Computed values

With r²SCAN, we obtain for cadmium hexacyanoosmate(II) [No. 162] a bulk modulus of 65 GPa.

With r²SCAN, we obtain for CaAg2GeS4 [I222] a bulk modulus of 43 GPa.

Calculations on C20H22N2O10 [No. 2] with r2SCAN+rVV10 yield a bulk modulus of 18 GPa.

Calculations on the barium rhodium gold nitride Ba2RhAuN [No. 123] with r2SCAN+rVV10 yield a bulk modulus of 69 GPa.

With r²SCAN, we obtain for the La-Ir-Ag compound La8Ir5Ag [No. 82] a bulk modulus of 65 GPa.

With r²SCAN, we obtain for the Na-Sn compound Na8Sn [No. 139] a bulk modulus of 11 GPa.

Experiment gives Fe5Si3 (P63/mcm) a bulk modulus of 172 GPa (Synchrotron XRD to 96 GPa). Calculations on the iron silicide Fe5Si3 [No. 55] with r²SCAN yield a bulk modulus of 157 GPa.

Calculations on Co4SnGe7 [P-43m] with GGA-PBEsol yield a bulk modulus of 135 GPa.

With r²SCAN, we obtain for the copper germanide Cu7Ge3 [No. 12] a bulk modulus of 133 GPa.

With r²SCAN, we obtain for the yttrium titanium tin oxide Y2TiSnO7 [No. 74] a bulk modulus of 194 GPa.

With r²SCAN, we obtain for Fe4AlSi3 [P4/mmm] a bulk modulus of 260 GPa.

With r²SCAN, we obtain for the calcium magnesium germanide Ca2MgGe2 [No. 127] a bulk modulus of 50 GPa.

With BEEF-vdW, we obtain for TiNbAl2 [P4/mmm] (3 + 3 superlattice) a bulk modulus of 131 GPa.

Calculations on SrRhNiBiSb [P4/nmm] (1 + 1 superlattice) with SevenNet-l3i5 (machine-learned potential) yield a bulk modulus of 72 GPa.

With r²SCAN, we obtain for the Sc-Zn-Al compound Sc2ZnAl3 [No. 69] a bulk modulus of 89 GPa.

With r²SCAN, we obtain for the yttrium indium oxide Y3InO [No. 221] a bulk modulus of 87 GPa.

In experiments on CuMnO2 (C2/m), the bulk modulus is 116 GPa (monoclinic distorted delafossite, powder, synchrotron XRD in diamond anvil cell). Calculations on CuMnO2 [C2/m] with vdW-DF-cx yield a bulk modulus of 120 GPa.

Calculations on C9H16Cl2NO8Pr [No. 2] with r2SCAN+rVV10 yield a bulk modulus of 22 GPa.

Calculations on the strontium silver oxide Sr2AgO4 [No. 139] with HISS yield a bulk modulus of 124 GPa.

With rev-vdW-DF2, we obtain for rubidium titanyl phosphate [No. 33] a bulk modulus of 85 GPa.

Calculations on CaAg(SeO3)2 [No. 15] with r²SCAN yield a bulk modulus of 43 GPa.

With r²SCAN, we obtain for the Ti-V-Ga compound TiVGa2 [No. 123] a bulk modulus of 122 GPa.

With r²SCAN, we obtain for the scandium hafnium nitride ScHfN2 [No. 123] a bulk modulus of 252 GPa.

Calculations on CaSnSeS [No. 25] with r2SCAN+rVV10 yield a bulk modulus of 49 GPa.

With r2SCAN+rVV10, we obtain for C9H10O4 [No. 1] a bulk modulus of 19 GPa.

Calculations on the Ti-Zn-Al compound Ti3ZnAl2 [No. 65] with GGA-PBEsol yield a bulk modulus of 120 GPa.

With GGA-PBEsol, we obtain for the Ta-Ru-Co compound TaRuCo [No. 194] a bulk modulus of 283 GPa.

As measured, CeO2 (Fm-3m) has a bulk modulus of 195 GPa (cubic fluorite, single crystal, high-pressure single-crystal XRD). With vdW-DF3-opt2, we obtain for ceria (CeO2) [No. 225] a bulk modulus of 183 GPa.

Calculations on the Zr-Pd-Au compound Zr2PdAu3 [No. 99] with r²SCAN yield a bulk modulus of 164 GPa.

With r²SCAN, we obtain for BiZr2O2 [I4/mmm] a bulk modulus of 142 GPa.

When Nb2AlC (P63/mmc) is measured, the bulk modulus is 165 GPa (sound velocities). With r²SCAN, we obtain for Nb2AlC MAX phase [P63/mmc] a bulk modulus of 185 GPa.

Calculations on the Dy-Ni-Sn compound Dy2Ni2Sn [No. 127] with r²SCAN yield a bulk modulus of 95 GPa.